Simulation summary

At the r2SCAN meta-GGA level, Cs3RbCu2F9 [P-3m1] shows a formation energy of -2.46 eV per atom.
According to DFT (PBEsol), Ga₅As₄Sb [R3m, No. 160] has a formation energy of -0.25 eV per atom.
According to r2SCAN meta-GGA, Ba₂Cu₃O₄I₂ [I4/mmm, No. 139] has a formation energy of -1.51 eV per atom.
According to SCAN+rVV10, AgCu₂AsTe₄ [I-42m, No. 121] (remark: doubtful: it includes the strain energy of another functional's geometry) has a formation energy of -0.01 eV per atom.
At the r2SCAN meta-GGA level, Mg₆In₂Sn [P4₂/mnm, No. 136] shows a formation energy of -0.09 eV per atom.
According to rev-vdW-DF2, ZrNbMo₂S₈ [P-6m2, No. 187] has a formation energy of -1.14 eV per atom.
According to DFT (PBEsol), MgAgPt₃Si [R3m, No. 160] has a formation energy of -0.60 eV per atom.
According to PET-OMat-S (machine-learned potential), RuPd2Au6 [Immm] has a formation energy of 0.10 eV per atom.
At the r2SCAN meta-GGA level, CsRu(SO₄)₂ [C2/m, No. 12] shows a formation energy of -1.50 eV per atom.
According to r2SCAN meta-GGA, CuPt-type PdAg has a formation energy of -0.08 eV per atom.
At the DFT (PBEsol) level, ScTiMn₂Cu₈Ga₄ [I4/mmm, No. 139] shows a formation energy of -0.16 eV per atom.
At the r2SCAN meta-GGA level, zirconium diantimonide [Pnnm, No. 58] shows a formation energy of -0.64 eV per atom.
At the r2SCAN meta-GGA level, Hf₂Cu₂Be₁₅ [R-3m, No. 166] shows a formation energy of -0.24 eV per atom.
According to r2SCAN meta-GGA, Ti2VFe3 [P4/mmm] has a formation energy of -0.17 eV per atom.
According to r2SCAN+rVV10, C₆H₁₀O₅ [C2, No. 5] has a formation energy of -0.56 eV per atom.
According to r2SCAN meta-GGA, Tm₃AsS₂ [Immm, No. 71] has a formation energy of -2.10 eV per atom.
According to r2SCAN meta-GGA, MgCdZnHgSe₄ [Pmm2, No. 25] has a formation energy of -0.82 eV per atom.
At the r2SCAN meta-GGA level, Os2As3P [Pm] shows a formation energy of -0.35 eV per atom.
According to r2SCAN meta-GGA, rocksalt niobium carbide has a formation energy of -0.70 eV per atom. Experimentally, it has a formation enthalpy of -33.6 kcal/mol, or -0.729 eV/atom (cubic).
At the r2SCAN+D3(BJ) level, LaNbS₄ [P2/c, No. 13] (remark: doubtful: it includes the strain energy of another functional's geometry) shows a formation energy of -1.72 eV per atom.
At the HSE06 hybrid DFT level, AgInTe2 [I-42d] (remark: doubtful: it includes the strain energy of another functional's geometry) shows a formation energy of -0.42 eV per atom. Experiment gives AgInTe2 (I-42d) a formation enthalpy of -115.1 kJ/mol (powder, 298 K, solid-state EMF at 420-489 K).
At the r2SCAN meta-GGA level, Sr₂MgBi₂ [Cmc2₁, No. 36] shows a formation energy of -0.97 eV per atom.
At the HSE06 hybrid DFT level, A15 Mo3Al [Pm-3n] shows a formation energy of -0.26 eV per atom.
At the rVV10 level, C₂H₆Zn [P2₁/c, No. 14] shows a formation energy of -0.10 eV per atom.
According to MS2, melilite-type Sr₂CdGe₂OS₆ has a formation energy of -1.33 eV per atom.
At the vdW-DF2 level, Fe₃Co₃Cu₄ [P3m1, No. 156] (remark: doubtful: it includes the strain energy of another functional's geometry) shows a formation energy of 0.13 eV per atom.
At the r2SCAN meta-GGA level, TiNi₄Au [F-43m, No. 216] shows a formation energy of -0.30 eV per atom.
At the r2SCAN+U level, Sr₄Cu₂O₇ [P2₁/c, No. 14] shows a formation energy of -2.22 eV per atom.
At the HSE06+D3 level, yttrium(III) telluride [Immm, No. 71] shows a formation energy of -1.64 eV per atom.
At the HSE06 hybrid DFT level, Mo₃TaSe₈ [P-3m1, No. 164] (remark: doubtful: it includes the strain energy of another functional's geometry) shows a formation energy of -0.54 eV per atom.
According to r2SCAN+rVV10, Ba₂SeF₂ [I4/mmm, No. 139] has a formation energy of -3.48 eV per atom.
At the r2SCAN meta-GGA level, FrCs₂Ag₃Sb₂ [R-3m, No. 166] shows a formation energy of -0.43 eV per atom.